First-principles data

Mg2PdH4 (I4/mmm)
functional: DFT-PBEsol
elastic stiffness constant C33: 189.2 GPa
elastic stiffness constant C44: 41.43 GPa
Poisson's ratio (Hill): 0.266
polycrystalline P-wave velocity: 5.706 km/s
isotropic aggregate V_S: 3.224 km/s
θ_D from the mean sound velocity: 515.1 K

Ti4NiPd (P4/mmm)
functional: DFT-PBEsol
elastic stiffness constant C33: 185.2 GPa
elastic stiffness constant C44: 86.51 GPa
Poisson's ratio (Hill): 0.320
polycrystalline P-wave velocity: 6.005 km/s
isotropic aggregate V_S: 3.092 km/s
θ_D from the mean sound velocity: 419.4 K

Nb3CN2 (I4/mmm)
functional: DFT-PBEsol
elastic stiffness constant C33: 707.0 GPa
elastic stiffness constant C44: 113.8 GPa
Poisson's ratio (Hill): 0.271
polycrystalline P-wave velocity: 8.182 km/s
isotropic aggregate V_S: 4.583 km/s
θ_D from the mean sound velocity: 689.7 K

MgCdS2 (P4/mmm)
functional: DFT-r2SCAN
elastic stiffness constant C33: 141.1 GPa
elastic stiffness constant C44: 45.56 GPa
Poisson's ratio (Hill): 0.264
polycrystalline P-wave velocity: 5.715 km/s
isotropic aggregate V_S: 3.234 km/s
θ_D from the mean sound velocity: 400.3 K

Ru2Pt7 (P-31m)
functional: DFT-PBEsol
elastic stiffness constant C33: 482.2 GPa
elastic stiffness constant C44: 106.8 GPa
Poisson's ratio (Hill): 0.340
polycrystalline P-wave velocity: 4.739 km/s
isotropic aggregate V_S: 2.332 km/s
θ_D from the mean sound velocity: 318.6 K

Sc2Pd2Sn (P4/mbm)
functional: DFT-PBEsol
elastic stiffness constant C33: 137.4 GPa
elastic stiffness constant C44: 44.53 GPa
Poisson's ratio (Hill): 0.350
polycrystalline P-wave velocity: 4.667 km/s
isotropic aggregate V_S: 2.239 km/s
θ_D from the mean sound velocity: 283.6 K

Tl3AsSe3 (R3m)
functional: optB88-vdW
elastic stiffness constant C33: 29.9 GPa
elastic stiffness constant C44: 7.0 GPa
elastic stiffness constant C66: 6.7 GPa
experiment: C33 37.2 GPa (acoustic velocity), C44 8.15 GPa (acoustic velocity)

FeSn4 (P4/mcc)
functional: DFT-HSE06
elastic stiffness constant C33: 152.3 GPa
elastic stiffness constant C44: 36.59 GPa
Poisson's ratio (Hill): 0.189
polycrystalline P-wave velocity: 4.181 km/s
isotropic aggregate V_S: 2.590 km/s
θ_D from the mean sound velocity: 302.3 K

Bi2MnTe4 (R-3m)
functional: DFT-PBEsol
elastic stiffness constant C33: 43.1 GPa
elastic stiffness constant C44: 26.2 GPa
elastic stiffness constant C66: 23.5 GPa

Sc8ZrN6 (R-3)
functional: DFT-PBEsol
elastic stiffness constant C33: 233.4 GPa
elastic stiffness constant C44: 45.49 GPa
Poisson's ratio (Hill): 0.253
polycrystalline P-wave velocity: 7.482 km/s
isotropic aggregate V_S: 4.303 km/s
θ_D from the mean sound velocity: 592.0 K

Ti5NbCN5 (P3m1)
functional: DFT-PBEsol
elastic stiffness constant C33: 523.0 GPa
elastic stiffness constant C44: 222.7 GPa
Poisson's ratio (Hill): 0.232
polycrystalline P-wave velocity: 9.684 km/s
isotropic aggregate V_S: 5.721 km/s
θ_D from the mean sound velocity: 888.0 K

LiCaAlF6 (LiCAF)
functional: BLYP
elastic stiffness constant C33: 101 GPa
elastic stiffness constant C44: 45.0 GPa
elastic stiffness constant C66: 35.1 GPa

Ir8Pt (I4/mmm)
functional: DFT-r2SCAN
elastic stiffness constant C33: 604.5 GPa
elastic stiffness constant C44: 247.7 GPa
Poisson's ratio (Hill): 0.252
polycrystalline P-wave velocity: 5.402 km/s
isotropic aggregate V_S: 3.110 km/s
θ_D from the mean sound velocity: 423.3 K

CaRh3Si2 (P6/mmm)
functional: DFT-HSE06
elastic stiffness constant C33: 334.2 GPa
elastic stiffness constant C44: 99.14 GPa
Poisson's ratio (Hill): 0.263
polycrystalline P-wave velocity: 6.460 km/s
isotropic aggregate V_S: 3.662 km/s
θ_D from the mean sound velocity: 481.0 K

K2ThF6 (P-62m)
functional: DFT-r2SCAN
elastic stiffness constant C33: 135.6 GPa
elastic stiffness constant C44: 17.58 GPa
Poisson's ratio (Hill): 0.308
polycrystalline P-wave velocity: 3.997 km/s
isotropic aggregate V_S: 2.106 km/s
θ_D from the mean sound velocity: 279.3 K

α-ZrW2O8
functional: revTPSS
elastic stiffness constant C33: 146 GPa
elastic stiffness constant C44: 25.9 GPa
elastic stiffness constant C66: 25.9 GPa
experiment: C44 29.4 GPa (0 K, resonant ultrasound)

Cu7Pb (I4/mmm)
functional: DFT-r2SCAN
elastic stiffness constant C33: 133.0 GPa
elastic stiffness constant C44: 49.56 GPa
Poisson's ratio (Hill): 0.397
polycrystalline P-wave velocity: 3.998 km/s
isotropic aggregate V_S: 1.652 km/s
θ_D from the mean sound velocity: 235.3 K

K2InBiBr6 (R3)
functional: DFT-PBEsol
elastic stiffness constant C33: 16.92 GPa
elastic stiffness constant C44: 7.59 GPa
Poisson's ratio (Hill): 0.366
polycrystalline P-wave velocity: 2.393 km/s
isotropic aggregate V_S: 1.100 km/s
θ_D from the mean sound velocity: 110.1 K

MnRh2In4 (P4/mmm)
functional: DFT-r2SCAN
elastic stiffness constant C33: 141.1 GPa
elastic stiffness constant C44: 67.39 GPa
highest spin magnetic moment among all atomic sites: 3.951 Bohr magnetons
Poisson's ratio (Hill): 0.330
polycrystalline P-wave velocity: 4.380 km/s
isotropic aggregate V_S: 2.207 km/s

Ta3Li2 (I4/mmm)
functional: DFT-HSE06
elastic stiffness constant C33: 67.34 GPa
elastic stiffness constant C44: 18.95 GPa
Poisson's ratio (Hill): 0.294
polycrystalline P-wave velocity: 3.124 km/s
isotropic aggregate V_S: 1.688 km/s
θ_D from the mean sound velocity: 216.3 K

TiSnSe4 (P-3m1)
functional: rev-vdW-DF2
elastic stiffness constant C33: 33.32 GPa
elastic stiffness constant C44: 9.06 GPa
Poisson's ratio (Hill): 0.264

ZrV5C6 (P4/mmm)
functional: DFT-PBEsol
elastic stiffness constant C33: 631.8 GPa
elastic stiffness constant C44: 174.3 GPa
Poisson's ratio (Hill): 0.225
polycrystalline P-wave velocity: 9.521 km/s
isotropic aggregate V_S: 5.669 km/s
θ_D from the mean sound velocity: 883.3 K

WTiRu6 (P-6m2)
functional: DFT-PBEsol
elastic stiffness constant C33: 532.1 GPa
elastic stiffness constant C44: 130.3 GPa
Poisson's ratio (Hill): 0.319
polycrystalline P-wave velocity: 6.144 km/s
isotropic aggregate V_S: 3.168 km/s
θ_D from the mean sound velocity: 439.9 K

Ba2SeH2 (I4/mmm)
functional: DFT-HSE06
elastic stiffness constant C33: 63.09 GPa
elastic stiffness constant C44: 12.24 GPa
Poisson's ratio (Hill): 0.290
polycrystalline P-wave velocity: 3.470 km/s
isotropic aggregate V_S: 1.887 km/s
θ_D from the mean sound velocity: 216.5 K